{"compound": "Mg30ZnCrO32", "space_group": "P4/mmm, tetragonal", "method": "HSE06", "calculated band gap Eg [eV]": 2.62}
{"compound": "AuSnBi", "space_group": "I4mm, tetragonal", "system": "with the lattice vectors of AgSnBi", "method": "N12-SX", "calculated band gap Eg [eV]": 0.00}
{"compound": "InPS4", "space_group": "I-4, tetragonal", "method": "GW (G₀W₀@r2SCAN)", "calculated band gap Eg [eV]": 3.95, "experimental value": "band gap = 3.44 eV"}
{"compound": "Er6MnAl5O18", "space_group": "P-1", "method": "r²SCAN", "remark": "4f levels left out", "calculated band gap Eg [eV]": 1.14}
{"compound": "Ga3Al3P4As2", "space_group": "P3m1, trigonal", "method": "HSE12", "calculated band gap Eg [eV]": 2.37}
{"compound": "CuPdF4", "space_group": "P2_1/c, monoclinic", "method": "r2SCAN+U", "calculated band gap Eg [eV]": 0.81}
{"compound": "Ba2MnF6", "space_group": "P-3m1, trigonal", "method": "GW (G₀W₀@r2SCAN)", "calculated band gap Eg [eV]": 7.89}
{"compound": "C12H8CuN4S2", "space_group": "C2/c, monoclinic", "method": "HSE06", "calculated band gap Eg [eV]": 2.97}